r²SCAN+rVV10 gives CsNpTe3Tl (No. 11) a largest spin moment within a sphere of 3.60 μB.
r2SCAN gives TiMnIrAl (I-4m2) a largest spin moment within a sphere of 3.61 μB.
r2SCAN gives Ba2F8Ir (No. 12) a largest spin moment within a sphere of 0.50 μB.
r2SCAN gives Ir9Mn2Zn (No. 123) a largest spin moment within a sphere of 3.32 μB.
r2SCAN gives CrPd9Sn2 (No. 123) a largest spin moment within a sphere of 3.39 μB.
r2SCAN gives In6Sc5Y (No. 71) a largest spin moment within a sphere of 0.41 μB.
r2SCAN gives Mn3Si4Zr2 (No. 14) a largest spin moment within a sphere of 3.08 μB and a best other order less best altermagnet of -51 meV per magnetic atom.
r2SCAN predicts that O5RhSr2 (No. 62) has a largest spin moment within a sphere of 1.15 μB and a best other order less best altermagnet of -22 meV per magnetic atom.
r²SCAN+U predicts that Sr2MnNbO6 (I4/m) has a largest spin moment within a sphere of 3.27 μB.
Experiment gives Bi2CuO4 (P4/ncc) an ordered moment of 0.93 μB (for Cu, 1.5 K, neutron powder diffraction). r2SCAN predicts that kusachiite (Bi2CuO4) has a largest spin moment within a sphere of 0.62 μB and a best other order less best altermagnet of -0.3 meV per magnetic atom.
r²SCAN+U predicts that CoF6K2Li (No. 71) has a largest spin moment within a sphere of 3.15 μB.
r²SCAN+U predicts that MnO5Ti2 (No. 15) has a largest spin moment within a sphere of 4.18 μB, a mean spin splitting in the top 1 eV of filled states of 0.056 eV, a mean spin splitting in the bottom 1 eV of empty states of 0.029 eV and a best other order less best altermagnet of 1.1 meV per magnetic atom.
r2SCAN predicts that FeS8Zr4 (No. 12) has a largest spin moment within a sphere of 3.07 μB.
r2SCAN predicts that CoNiSi2Sr (No. 119) has a largest spin moment within a sphere of 0.99 μB.
r2SCAN predicts that AgB2HfO6 (No. 15) has a largest spin moment within a sphere of 0.39 μB.
r2SCAN gives Ga3Ti4V2 (No. 12) a largest spin moment within a sphere of 1.61 μB.
r²SCAN+U+rVV10 gives Cl7Cu2KRb2 (No. 139) a largest spin moment within a sphere of 0.47 μB.
Experimentally, FeO4P (Pnma) has an ordered moment of 4.15 μB (for Fe, at 2 K, by neutron diffraction, on a powder). r²SCAN+U gives beta-FeO4P a largest spin moment within a sphere of 3.85 μB.
r²SCAN+rVV10 gives PtSe3TlU (No. 63) a largest spin moment within a sphere of 1.83 μB and a best other order less best altermagnet of -13 meV per magnetic atom.
r²SCAN+U predicts that Cr3FeO8Zn2 (No. 166) has a largest spin moment within a sphere of 3.99 μB.
r2SCAN predicts that UIrSi3 (I4mm) has a largest spin moment within a sphere of 2.37 μB.
r2SCAN gives B6CrSc2 (No. 55) a largest spin moment within a sphere of 1.59 μB and a best other order less best altermagnet of -36 meV per magnetic atom.
In the lab, O3V2 (C2/c) shows an ordered moment of 1.2 μB (for V, neutron diffraction). r²SCAN+U gives O3V2 (No. 61) a largest spin moment within a sphere of 1.56 μB and a best other order less best altermagnet of -11 meV per magnetic atom.
r²SCAN+rVV10 gives Au3Bi4Ce3 (No. 220) a largest spin moment within a sphere of 1.02 μB, a mean spin splitting in the top 1 eV of filled states of 0.008 eV and a mean spin splitting in the bottom 1 eV of empty states of 0.009 eV.
r2SCAN predicts that AlNbV2 (No. 123) has a largest spin moment within a sphere of 1.94 μB and a best other order less best altermagnet of -208 meV per magnetic atom.
r2SCAN gives Ag3F6Pd (No. 69) a largest spin moment within a sphere of 0.69 μB.
r²SCAN+U predicts that CuO7P2Zn (No. 2) has a largest spin moment within a sphere of 0.75 μB.
r2SCAN gives Mn3S5Tl (No. 2) a largest spin moment within a sphere of 3.65 μB.
r2SCAN gives BiBrMnS2 (No. 12) a largest spin moment within a sphere of 4.39 μB.
r2SCAN predicts that GaMnPtRh (No. 119) has a largest spin moment within a sphere of 3.93 μB.
r2SCAN predicts that FeCoGa2 (P4/mmm) has a largest spin moment within a sphere of 2.37 μB.
r²SCAN+rVV10 predicts that KCmTe4 (No. 125) has a largest spin moment within a sphere of 6.89 μB.